{"compound": "CdPd6V", "space_group": "P4/mmm, no. 123", "method": "DFT-r2SCAN", "ρ × λ (worst axis) [×10⁻¹⁶ Ω m²]": 23.5}
{"compound": "caesium triborate", "space_group": "P212121, no. 19", "method": "BLYP", "volume per atom [A^3/atom]": 15.1, "measured": "volume 13.49 Å³/atom (diffraction)"}
{"compound": "strontium trisulfide", "space_group": "P-421m, no. 113", "method": "DFT-r2SCAN", "constant-volume temperature coefficient of the bandgap at 300 K [meV/K]": -0.85, "constant-volume zero-point band-gap renormalisation [meV]": -202, "electron-phonon renormalization of the band gap at 300 K (fixed lattice) [meV]": -373}
{"compound": "Al3Np", "space_group": "Pm-3m, no. 221", "system": "+4.5% uniaxial deformation along [110]", "method": "DFT (LDA)", "remark": "not the ground state", "magnetic moment per atom [Bohr magnetons per atom]": 0.92}
{"compound": "Na5Er4Si4O16F", "space_group": "I-4", "method": "DFT-r2SCAN", "first moment of the normalized sodium partial phonon density of states [cm⁻¹]": 179, "first moment of the normalized erbium partial phonon density of states [cm⁻¹]": 141, "first moment of the normalized silicon partial phonon density of states [cm⁻¹]": 604, "first moment of the normalized oxygen partial phonon density of states [cm⁻¹]": 475, "first moment of the normalized fluorine partial phonon density of states [cm⁻¹]": 271}
{"compound": "Co2Ta", "space_group": "Fd-3m, no. 227", "system": "(001)-plane biaxial strain: +0.75%", "method": "PET-OMat-S (machine-learned potential)", "volume per atom [A^3/atom]": 12.7, "measured": "unstrained Co2Ta (Fd-3m): volume 12.59 Å³/atom (diffraction)"}
{"compound": "CoSc4", "space_group": "I41/amd, no. 141", "method": "DFT-r2SCAN", "electronic DOS at the Fermi energy [per eV per atom]": 1.02}
{"compound": "Ir7La3Zn2", "space_group": "R-3m, no. 166", "method": "DFT-r2SCAN", "ratio of absorption cross-section to particle volume for a small sphere suspended in water at wavelengths of 400 to 700 nm [μm²/μm³]": 14, "ratio of absorption cross-section to particle volume for a small sphere suspended in water at wavelengths of 700 to 1350 nm [μm²/μm³]": 3.2}